DFT results

Formula; Symmetry; System; Theory; Remark; Result; observed
V6CN2; No. 149; same cell size and shape as Ta6CN2; PBEsol+DMFT; -; "maximum long-time d-shell magnetic moment in the paramagnetic phase 0.335 μB; largest instantaneous d-electron local moment 1.962 μB; m*/m_band 1.489"; -
antiferroelectric PbZrO3 (001) covered by hexagonal WC (10-10); -; -; r²SCAN+rVV10 with HSE06 band edges; this method failed a lab check: a barrier's change between two metals on one substrate; "electron barrier height 1.51 eV; hole barrier height 2.03 eV"; -
indium niobium oxide (In2NbO5); No. 9; -; DFT (r2SCAN); -; magnetic moment per atom 0.0 μB/atom; -
high-temperature WLa2O6; -; -; DFT (r2SCAN); signs depend on the cell's orientation; "piezoelectric coefficient d15 3.9 pC/N; piezoelectric coefficient d24 -2.2 pC/N; piezoelectric coefficient d31 2.5 pC/N; piezoelectric coefficient d32 2.1 pC/N; piezoelectric coefficient d33 -2.5 pC/N"; -
K2HI; No. 62; -; r²SCAN+rVV10; -; "I NQCC (absolute value) 37.3 MHz; highest-frequency I NQR line 10.4 MHz"; -
Rh31Mg32Si32P; No. 8; -; DFT (r2SCAN); -; magnetic moment per atom 0.0 μB/atom; -
lithium magnesium vanadium oxide (LiMgVO4); No. 63; -; DD-r²SCANH; -; theoretical Eg 6.5 eV; band gap 3.43 eV (powder, UV-Vis diffuse reflectance)
C2H8AuBrN4S2; No. 15; -; r²SCAN+rVV10; -; "zz component of the S electric-field-gradient tensor in its principal axis system 19.8 ×10²¹ V/m²; EFG asymmetry parameter η at the S site 0.52; S NQCC (absolute value) 33.2 MHz; highest-frequency S NQR line 17.4 MHz"; -
lanthanum ruthenium silicide (LaRu2Si2); No. 139; -; r²SCAN+rVV10; -; mean atomic volume 18 A^3/atom; -
NaCl-type NaI (100)/cubic KHgF3 (100); -; -; r²SCAN+rVV10 with HSE06 band edges; -; "valence-band edge of NaI above that of KHgF3 1.14 eV; conduction-band edge of NaI above that of KHgF3 3.44 eV"; -
scheelite-type VLuO4; No. 88; shear strain of +2.25% between the [001] and [100] directions; EV93; -; theoretical Eg 2.7 eV; unstrained VLuO4 (I41/amd): band gap 3.87 eV (luminescence excitation spectra)
intermetallic La3Co2Sn7; No. 65; -; r²SCAN+rVV10; -; "modulus of elasticity in shear 42 GPa; E 106 GPa"; -
L12 GaFe3; -; ε_biax = -2% in the (001) plane; r²SCAN+SOC; -; magnetic moment per atom 1.8 μB/atom; -
CrB-type TaB; -; hole carriers; HSE06 + SOC; -; "S at carrier concentration 1e+18 cm⁻³ and T = 900 K -33 μV K⁻¹; S at carrier concentration 1e+19 cm⁻³ and T = 900 K -33 μV K⁻¹; S at carrier concentration 1e+20 cm⁻³ and T = 900 K -33 μV K⁻¹; S at carrier concentration 1e+21 cm⁻³ and T = 900 K -32 μV K⁻¹"; -
niobium arsenide (NbAs); No. 63; -; HISS; -; N(E) within ~0.4 eV of EF 0.338 states/eV per atom; -
calcium nickel rhodium antimonide (Ca2NiRh3Sb4); No. 115; -; DFT (r2SCAN); -; N(EF) including spin-orbit coupling 0.55 per eV per atom; -
CdI2-type TiCl2; No. 164; -; r²SCAN+U+rVV10; -; "AFM–PM transition temperature TN 19 K; T_ord (mean field) 70 K; ΘCW -178 K"; Néel temperature 85 K
AcPbO2Br; No. 107; -; r²SCAN+rVV10; -; enthalpy of formation -2.5 eV atom⁻¹; -
LiGa(NH2)4; P21; -; r²SCAN+rVV10; -; "B/G ratio 2.06; longitudinal sound velocity 3.67 km s⁻¹; transverse wave speed cT 1.99 km s⁻¹; vm 2.22 km s⁻¹; Debye temp. 325 K; minimum lattice thermal conductivity κ_min 1.0 W/(m·K)"; -
lead zirconium oxide (PbZrO3); No. 167; -; DFT (r2SCAN); -; "zz component of the O electric-field-gradient tensor in its principal axis system -2.06 ×10²¹ V/m²; EFG asymmetry parameter η at the O site 0.19; O NQCC (absolute value) 1.27 MHz; highest-frequency O NQR line 0.379 MHz"; -
molybdenum phosphide (MoP2); No. 36; N incorporated on the P sublattice (NP) (5-fold site), site fraction 1/24; DFT-PBEsol; -; N(E) within ~0.4 eV of EF 0.195 states/eV per atom; -
potassium lanthanum plutonium oxide (K2LaPuO6); No. 225; -; r²SCAN shifted to the HSE06 gap; -; "zero-frequency electronic refractive index 2.09; high-frequency relative permittivity 4.35; 589 nm refractive index 2.19; reciprocal dispersive power 13; photon energy hν at the 1 per micron onset of direct absorption 3.44 eV; theoretical offset of the absorption onset above the band gap 0.10 eV"; -
GaN/Si0.8Hf0.2O1.22N0.52 interface; -; -; DFT (r2SCAN); a learned potential made the glass; "volumetric mass density of the gate dielectric 3.700 g/cc; high-frequency dielectric constant of the insulator 2.943"; -
C3H3LiMnO6; No. 198; -; r²SCAN+U+rVV10 and HSE06; signs depend on the cell's orientation; piezoelectric coefficient d14 13.2 pC/N; -
Mn2B3; Cmcm; (131) surface, ending in B over B and MnB; DFT (r2SCAN); -; Δz of surface B (positive away from the slab center) -0.10 Å; -
BaIn2P4O14; No. 15; -; DFT (r2SCAN); -; "Ba a-axis RMS displacement at 298 K 0.085 Å; √⟨u_b²⟩ of Ba at 298 K 0.118 Å; r.m.s. amplitude of thermal vibration of Ba along the c-axis at T = 298 K 0.199 Å; In a-axis RMS displacement at 298 K 0.072 Å; √⟨u_b²⟩ of In at 298 K 0.074 Å; r.m.s. amplitude of thermal vibration of In along the c-axis at T = 298 K 0.076 Å"; -
α-Al2O3; No. 167; H-Zn pair (H_i–Zn_Al); PBE0; -; "ε(2+/1+) − Ev 0.75 eV; ε(1+/0) − Ev 0.93 eV; ε(0/2-) − Ev 6.42 eV"; -
Ba(IO3)2; C2/c; holes; r²SCAN + SOC; -; "S at carrier concentration 1e+18 cm⁻³ and T = 300 K 683 μV K⁻¹; S at carrier concentration 1e+19 cm⁻³ and T = 300 K 485 μV K⁻¹; S at carrier concentration 1e+20 cm⁻³ and T = 300 K 289 μV K⁻¹; S at carrier concentration 1e+21 cm⁻³ and T = 300 K 116 μV K⁻¹"; -
copper zirconium vanadium sulfide (CuZrVS4); No. 74; -; DFT (r2SCAN); -; mass density 4.21 g/cc; -
lanthanum zinc germanide (LaZn11Ge); No. 12; -; DFT (r2SCAN); -; "mean La Bader volume 22.1 Å³; mean Zn Bader volume 15.3 Å³; mean Ge Bader volume 19.9 Å³"; -
intermetallic In2Bi3; No. 1; -; r²SCAN+rVV10; -; occupied Bi 6p band centre relative to EF -2.63 eV; -
intermetallic TaPt2; No. 63; -; DFT (r2SCAN); -; "phonon contribution to the Helmholtz free energy (T = 50 K) 20 meV atom⁻¹; phonon contribution to the Helmholtz free energy (T = 100 K) 14 meV atom⁻¹; phonon contribution to the Helmholtz free energy (T = 200 K) -12 meV atom⁻¹; phonon contribution to the Helmholtz free energy (T = 298 K) -50 meV atom⁻¹; phonon contribution to the Helmholtz free energy (T = 600 K) -210 meV atom⁻¹; phonon contribution to the Helmholtz free energy (T = 1000 K) -482 meV atom⁻¹"; -